Formula; Symmetry; System; Functional; Remark; Result; experiment
Ga4Eu; #139; -; DFT (PBEsol); -; "a 4.332 Å; lattice parameter c 10.44 Å; D_calc 7.307 g cm⁻³; average nearest-neighbor distance 2.663 Å; minimum nearest-neighbour distance 2.435 Å"; a = 4.407, c = 10.635 Å
ilmenite NiTiO3; R-3; -; revPBE+D3; D3 may have made this false; "a 5.043 Å; lattice parameter c 13.700 Å"; a = 5.039, c = 13.811 Å (ilmenite type)
CuRu4Ta3; #47; +4.5% uniaxial deformation along [001]; r2SCAN meta-GGA; -; "a 3.166 Å; b 4.284 Å; lattice parameter c 9.020 Å; D_calc 13.72 g cm⁻³; average nearest-neighbor distance 2.641 Å; minimum distance from Cu to its nearest neighbors 2.663 Å"; -
diiron phosphide; #189; -; rev-vdW-DF2; -; "a 5.762 Å; lattice parameter c 3.428 Å"; a = 5.865, c = 3.456 Å (Fe2P type)
AlIn3Sb2As2; #160; +1.2% (0001) biaxial strain; r2SCAN meta-GGA; -; "a 4.454 Å; lattice parameter c 43.01 Å; D_calc 5.157 g cm⁻³; average nearest-neighbor distance 2.657 Å; minimum distance from Sb to its nearest neighbors 2.779 Å; largest Sb–ligand distance in the first coordination shell 2.829 Å"; -
YPtAuIn; F-43m; Ni substituting for Au, 1 in 8; r2SCAN meta-GGA; -; "a 6.835 Å; ⟨dNN⟩ (dopant site, 8-fold coordination) 2.896 Å; relative change in volume per atom -1.104 %"; -
Al3Pu; #166; +1.2% uniaxial deformation along [11-20]; DFT (PBEsol); not the ground state; "a 6.054 Å; lattice parameter c 21.20 Å; D_calc 7.159 g cm⁻³; average nearest-neighbor distance 2.886 Å; minimum distance from Pu to its nearest neighbors 2.959 Å; largest Pu–ligand distance in the first coordination shell 3.066 Å"; unstrained Al3Pu (hexagonal, P63/mmc): density = 6.894 g/cm³ (form stable below 1188 K, X-ray density)
Nd10OSe14; I41/acd; -; B3LYP; -; "a 15.961 Å; lattice parameter c 21.124 Å"; a = 15.598, c = 20.629 Å (293 K, diffraction)
BaMg2AgGe; I4mm; Si substituting for Ge, 1 in 5; r2SCAN meta-GGA; -; "a 4.574 Å; lattice parameter c 12.16 Å; ⟨dNN⟩ (dopant site, 5-fold coordination) 2.746 Å; relative change in volume per atom -0.280 %"; -
InGa4P2As3; Imm2; -3% biaxial strain in the (001) plane; HSE06 hybrid DFT; -; "a 3.883 Å; b 3.892 Å; lattice parameter c 29.17 Å; D_calc 5.126 g cm⁻³; average nearest-neighbor distance 2.409 Å; minimum distance from Ga to its nearest neighbors 2.362 Å"; -
perovskite TiYO3; #62; -; rVV10; -; "a 5.733 Å; b 7.704 Å; lattice parameter c 5.355 Å"; a = 5.672 Å (295 K, X-ray diffraction, on the paper's own axes)
WPt2Se3Te3; Cm; at 4 GPa; r²SCAN+rVV10; -; "a 19.87 Å; b 3.691 Å; lattice parameter c 5.429 Å; D_calc 9.959 g cm⁻³; average nearest-neighbor distance 2.559 Å; ⟨d⟩ from the W site to its 8 NNs 2.908 Å"; -
Ta2W2CN3; P3m1; -; r2SCAN meta-GGA; -; "a 2.924 Å; lattice parameter c 11.42 Å; D_calc 15.38 g cm⁻³; average nearest-neighbor distance 2.188 Å"; -
anti-ThCr2Si2-type BiGd2O2; -; F_O, dopant: F, 25%; DFT (PBEsol); -; "a 3.904 Å; lattice parameter c 12.98 Å; ⟨dNN⟩ (dopant site, 4-fold coordination) 2.361 Å; relative change in volume per atom -2.109 %"; -
titanium monosilicide; #65; -; r2SCAN meta-GGA; -; "a 3.655 Å; b 4.133 Å; lattice parameter c 3.805 Å; D_calc 4.388 g cm⁻³; average nearest-neighbor distance 2.638 Å"; TiSi (Pnma): density = 4.21 g/cm³ (X-ray)
Be4CsAs3; #123; -1.5% uniaxial deformation along [001]; HSE06 hybrid DFT; -; "a 3.803 Å; lattice parameter c 10.24 Å; D_calc 4.412 g cm⁻³; average nearest-neighbor distance 2.444 Å; minimum distance from Be to its nearest neighbors 2.252 Å; largest Be–ligand distance in the first coordination shell 2.894 Å"; -
Ge4Si11C; #8; -; DFT (PBEsol); -; "a 16.48 Å; b 3.777 Å; lattice parameter c 12.57 Å"; -
SnPt3Sc4; #25; -; r2SCAN meta-GGA; -; "a 3.486 Å; b 4.396 Å; lattice parameter c 10.33 Å; D_calc 9.273 g cm⁻³; average nearest-neighbor distance 2.719 Å; mean separation ⟨d⟩ between tin and its 9 closest neighbors 2.934 Å"; -
Hf2CSe; #160; -; DFT (PBEsol); -; "a 3.379 Å; lattice parameter c 18.71 Å; D_calc 12.07 g cm⁻³; average nearest-neighbor distance 2.392 Å"; -
8H hexagonal perovskite Ta3Ba4LiO12; -; -; r²SCANh; -; "a 5.787 Å; lattice parameter c 19.107 Å"; a = 5.802, c = 19.085 Å (diffraction)
HgMgO2; #166; +2% uniaxial deformation along [1-100]; HSE06 hybrid DFT; -; "a 3.261 Å; lattice parameter c 18.04 Å; D_calc 7.805 g cm⁻³; average nearest-neighbor distance 2.017 Å; minimum distance from Mg to its nearest neighbors 2.122 Å; largest Mg–ligand distance in the first coordination shell 2.154 Å"; -
BiGa2Sb; #115; ordered P-4m2 structure with 67% unlike-atom pairs; r2SCAN meta-GGA; -; "a 4.421 Å; lattice parameter c 24.91 Å; D_calc 6.417 g cm⁻³; average nearest-neighbor distance 2.691 Å"; -
La4PdPt3Si4; C2; -; r2SCAN meta-GGA; -; "a 6.046 Å; b 14.63 Å; lattice parameter c 6.042 Å; D_calc 8.451 g cm⁻³; average nearest-neighbor distance 2.694 Å; angle between the a and c axes of the conventional cell 90.48 °"; -
SnSTe; #186; -1% uniaxial deformation along [1-100]; r²SCAN+D3(BJ); -; "a 3.872 Å; lattice parameter c 12.43 Å; D_calc 5.688 g cm⁻³; average nearest-neighbor distance 2.719 Å; minimum distance from Te to its nearest neighbors 2.882 Å; largest Te–ligand distance in the first coordination shell 2.884 Å"; -
MnPt7; I4/mmm; +1.5% uniaxial strain along [001]; DFT (PBEsol); doubtful: the k-mesh, or the interpolation on it, may be too coarse; "a 5.502 Å; lattice parameter c 7.860 Å; average nearest-neighbor distance 2.751 Å; minimum distance from Mn to its nearest neighbors 2.751 Å; largest Mn–ligand distance in the first coordination shell 2.765 Å"; -
double perovskite RuLa2LiO6; -; -; r2SCAN meta-GGA; -; "a 5.544 Å; b 5.649 Å; lattice parameter c 9.591 Å; D_calc 6.521 g cm⁻³; average nearest-neighbor distance 2.057 Å; angle between the a and c axes of the conventional cell 125.2 °"; a = 5.553, b = 5.601 Å (295 K, powder X-ray diffraction, on the paper's own axes)
CaZn2N2; P-3m1; -; OFR2; -; "a 3.429 Å; lattice parameter c 5.946 Å"; a = 3.464, c = 6.01 Å (powder X-ray diffraction)
MoPSb; Cmc21; -2.4% biaxial strain in the (100) plane; r2SCAN meta-GGA; -; "a 3.335 Å; b 11.75 Å; lattice parameter c 5.334 Å; D_calc 7.904 g cm⁻³; average nearest-neighbor distance 2.486 Å; minimum distance from Sb to its nearest neighbors 2.484 Å"; -
B1 silver bromide; -; -; rev-vdW-DF2; -; a 5.763 Å; a = 5.77 Å (sodium chloride structure, 298 K)
Cu3Li; #166; -; DFT (PBEsol); -; "a 5.057 Å; lattice parameter c 6.169 Å; D_calc 7.204 g cm⁻³; average nearest-neighbor distance 2.522 Å; mean separation ⟨d⟩ between lithium and its 12 closest neighbors 2.525 Å"; -
InZnAg2; #139; -; r2SCAN meta-GGA; -; "a 4.211 Å; lattice parameter c 8.021 Å"; -
Zn2Hg2CdSe5; #160; ordered R3m structure with 25% unlike-atom pairs; r2SCAN meta-GGA; -; "a 4.209 Å; lattice parameter c 52.08 Å; D_calc 6.480 g cm⁻³; average nearest-neighbor distance 2.540 Å"; -